Calculations on Sn2AlAu2 (space group Cmc21, No. 36) with r²SCAN yield a formation energy per atom of -0.1 eV atom⁻¹.

With r²SCAN+rVV10, we obtain for C18H18Eu2N2O22 (space group P-1, No. 2) a bulk modulus of 26 GPa.

Calculations on PF3 (space group Ama2, No. 40) (1.5 GPa) with r²SCAN+D3(BJ) (remark: doubtful) yield an average volume per atom of 15 Å³ per atom.

Calculations on Al4Ga3CuSr2 (space group P-4m2, No. 115) with r²SCAN yield a calculated Eg of 0.0 eV.

Calculations on Pt3Ba (space group R-3m, No. 166) with SOGGA11 yield a mean density of states in a window of roughly ±0.2 eV centred on EF of 0.488 states/eV per atom.

Calculations on SnGa3Ag4Sr2 (space group P-4m2, No. 115) with r²SCAN yield an Ag 4d electron count per atom (filled states) of 9.8, a band center ε_4d − EF of occupied Ag states of -5.26 eV, a Ga 4s electron count per atom (filled states) of 1.5, a band center ε_4s − EF of occupied Ga states of -6.19 eV, a Ga 4p electron count per atom (filled states) of 2.6 and a band center ε_4p − EF of occupied Ga states of -2.33 eV.

With linear response in PBEsol, we obtain for SnTi3N2 (space group P63/mmc, No. 194) an electron-phonon mass enhancement parameter λ of 0.84.

With r²SCAN, we obtain for SrZrTeO6 (space group P312) (at 600 K) a κL,a of 3.0 W m⁻¹ K⁻¹, a b-axis lattice thermal conductivity of 3.0 W m⁻¹ K⁻¹ and a c-axis phonon thermal conductivity kph of 1.8 W m⁻¹ K⁻¹.

Calculations on Mn2FePtPd2 (space group P4mm) (on the lattice of Mn2FePtNi2) with GGA-PBEsol yield a net spin moment of 1.9 μB per atom.

Calculations on NaCl with B3LYP (remark: without LO-TO splitting) yield a maximum zone-center phonon frequency (no LO-TO splitting) of 148 cm⁻¹. When NaCl (Fm-3m) is measured, the highest zone-centre phonon is 164 cm⁻¹ (film, far-infrared transmission).

Calculations on the Rh_Ti defect in C54-TiSi2 (1 out of 12) with GGA-PBEsol yield a mean density of states in a window of roughly ±0.4 eV centred on EF of 0.347 states/eV per atom.

Calculations on the (Al_B + Al_B) complex in hexagonal BN with HSE (remark: Al_B–Al_B(0) has rearranged away from the named sites) yield a binding energy of the complex (energy released on pairing) for EF = Ev + Eg/2 of 0.44 eV and a binding energy of the complex (energy released on pairing) for neutral pair from neutral constituents of 0.44 eV.